compound; symmetry; system; theory; remark; result; expt.
SrPdPt; Imma, orthorhombic; -; PET-OMAD, Reuss's bound at 300 K (on a structure that the potential relaxed and DFT didn't); -; KR (300 K, MLIP) 103 GPa; -
CuInP2Se6; P-31c; sheet, 1 layer; PET-OMat-S+D3(BJ) (machine-learned potential); -; energy of cleavage 0.3 J/m2; -
eta-diiron carbide; -; spin-paired calculation; DFT-PBE; doubtful: it includes the strain energy of another functional's geometry; total energy with respect to the ferromagnetically initialised solution 183.8 meV per Fe atom; -
cubic gallium monoarsenide; -; sheared by +1.5% between the [110] and [001] axes; PBE+D3(BJ); -; "hole effective mass (harmonic mean over directions) 0.065 m_0; energy relative to the unstrained structure 0.876 meV atom⁻¹; shearing stress (τ) 0.817 GPa"; unstrained GaAs (F-43m): hole mass 0.45 m_e (valence band mass)
B2 LuMg; Pm-3m, cubic; -; DFT-PBEsol; -; "mean density of states in a window of roughly ±0.2 eV centred on EF 1.109 states/eV per atom; average Fermi velocity 3.797 10⁵ m/s; Voigt–Reuss–Hill shear modulus 26.66 GPa; Young's modulus (Voigt–Reuss–Hill average) 67.33 GPa; C11 60.50 GPa; C12 40.65 GPa"; -
Re4Pt3; P4/mmm; -; time-dependent LDA; -; energy loss at the strongest EEL peak by time-dependent density functional theory 29.4 eV; -
Ga₂B₃P₅O₂₀; C2, monoclinic; gap: HSE06, wavelength: 589, thickness: 500; an independent-particle absorption spectrum (r2SCAN, shifted to HSE06's gap); -; "calculated blueshift of the optical absorption onset from the electronic band gap 0.40 eV; 589 nm refractive index 1.57; 589 nm birefringence 0.011"; -
KMgAs; P6₃/mmc, hexagonal; -; r2SCAN+rVV10; -; "lowest optical phonon frequency 62 1/cm; highest Γ-point phonon frequency including LO–TO splitting 349 1/cm; ν(K) for oscillation in unison with its own images 109.5 1/cm"; -
YScAlN3; P3m1; -; DFT-PBEsol; -; "Voigt–Reuss–Hill shear modulus 122.5 GPa; Young's modulus (Voigt–Reuss–Hill average) 306.0 GPa; C11 372.2 GPa; C12 131.4 GPa; C13 97.72 GPa"; -
NbOBr₂ (niobium oxydibromide); C2, monoclinic; -; r2SCAN+rVV10; -; barrier height for layer gliding 4.62 meV Å⁻²; -
ZnSe (zinc monoselenide); P-3m1, trigonal; -; r2SCAN+rVV10; -; "mass per unit volume 5.20 g/cm^3; energy relative to competing phases 132 meV atom⁻¹; cohesive energy 2.89 eV atom⁻¹"; ZnSe (F-43m): density 5.27 g/cm³ (300 K), cohesive energy 2.58 eV per atom
Ca₂VO₄; I4/mmm, tetragonal; double counting: following, kelvin: 600; PBEsol+DMFT at 600 K, paramagnetic; -; "Eg (DMFT, paramagnetic) 0.0 eV; DMFT quasiparticle mass enhancement m*/mb 2.0; DMFT Sommerfeld coefficient Cel/T per formula unit 28.2 mJ/(mol K²); largest persistent on-site moment along one axis in the paramagnetic DMFT solution 0.6 Bohr magnetons; largest DMFT instantaneous local moment m_inst along the spin quantisation axis 1.57 Bohr magnetons"; -
LiSrSb; Pnma, orthorhombic; -; DFT-PBE; -; cell volume per atom 28 Å³/atom; volume 27.29 Å³/atom (diffraction)
tetragonal PdO; P42/mmc; -; DFT-PBE; -; cell volume per atom 13 Å³/atom; volume 12.23 Å³/atom (diffraction)
cubic BaCl2; Fm-3m; -; SCAN; -; cell volume per atom 33 Å³/atom; volume 32.95 Å³/atom (diffraction)
Ba₄Nb₂O₉; P6₃/m, hexagonal; -; DFT-HSE06; -; calculated band gap 5.2 eV; -